DFT results

Sr3TeO4I2 (space group Amm2) was studied in r2SCAN shifted to the HSE06 gap with spin–orbit coupling, where its refractive index at long wavelengths equals 1.96, its electronic permittivity equals 3.85, its refractive index at 589 nm equals 2.01, its birefringence at long wavelengths equals 0.102, its birefringence at 589 nm equals 0.111 and its Abbe number equals 27.
Within r2SCAN+rVV10, monoclinic C₇H₁₂O₄ (space group C2, monoclinic) is found to have an electron effective mass of 9.70 electron masses.
Within HSE06, rhombohedral Fe₂AsI (space group R3m, rhombohedral) is found to have a largest spin moment on one atom of 3.135 μB.
Within r2SCAN+DMFT at 600 K with a fixed double counting, paramagnetic, hexagonal HfNbFe₃Rh (space group P6₃mc, hexagonal) is found to have a paramagnet's gap by DMFT of 0.0 eV, a largest instantaneous local moment along one axis by DMFT of 1.97 μB and a paramagnet's largest lasting local moment along one axis by DMFT of 0.73 μB.
As measured, Ba2BiSbO6 (R-3) has a volume of 15.66 Å³/atom (diffraction). rhombohedral double perovskite Ba₂BiSbO₆ was studied in r2SCAN, where its volume equals 15.7 Å³ per atom.
rhombohedral Y₃In₃TiS₈ (space group R3̄m, rhombohedral) was studied in HSE06 with spin–orbit coupling, where its undoped Seebeck coefficient (a, 300 K) equals -101 μV/K, its undoped Seebeck coefficient (a, 600 K) equals -53 μV/K, its undoped Seebeck coefficient (a, 900 K) equals -15 μV/K, its undoped Seebeck coefficient (c, 300 K) equals 527 μV/K, its undoped Seebeck coefficient (c, 600 K) equals 354 μV/K and its undoped Seebeck coefficient (c, 900 K) equals 278 μV/K.
trigonal Y₃Bi₂Se (space group P3̄m1, trigonal) was studied in r2SCAN+rVV10, where its bulk modulus equals 67 GPa.
The (100) surface of FeAsTe (space group P21/c) (no spin) was studied in r2SCAN, where its surface energy equals 0.82 J/m².
Within r2SCAN with HSE06 band edges, the Cu_Mg defect in niningerite (magnesium monosulfide) is found to have a transition level above valence band (+1/0) of 0.60 eV, a transition level below conduction band (+1/0) of 3.21 eV, a transition level above valence band (0/-1) of 1.61 eV and a transition level below conduction band (0/-1) of 2.19 eV.
Within r2SCAN, orthorhombic Sr₃ZrF₁₀ (space group Cmcm, orthorhombic) is found to have a density of 4.67 g/cm³.
Within HSE06, C8H10Cl2O2Ru (space group P-1) is found to have a computed band gap of 3.59 eV.
trigonal Hf₃TiP₄ (space group P3m1, trigonal) was studied in r2SCAN, where its lowest optical phonon at the zone centre (negative if imaginary) equals 87.56 cm⁻¹.
Within r2SCAN+rVV10, monoclinic Ca₂YPaSb₄ (space group P2/m, monoclinic) is found to have a volume of 30.9 Å³ per atom.
tetragonal La₂Pt₄Al₃Sn (space group P4̄m2, tetragonal) was studied in r2SCAN, where its colour CIELAB (L*) equals 78, its colour CIELAB (a*) equals -1, its colour CIELAB (b*) equals 7 and its colour CIELAB (C*) equals 7.
tetragonal Sr₃SnRuO₇ (space group I4mm, tetragonal) was studied in r2SCAN, where its nearest neighbours (Ru–O) equals 1.99 Å, its nearest neighbours (Sn–O) equals 1.99 Å and its nearest neighbours (Sr–O) equals 2.42 Å.
Within r2SCAN, the (110) surface plane of cubic Cu₇Si (space group Fm3̄m, cubic) (terminated by a half-occupied layer of Cu over Cu₃Si) is found to have an outer atoms move out from slab middle (Cu) of -0.20 Å.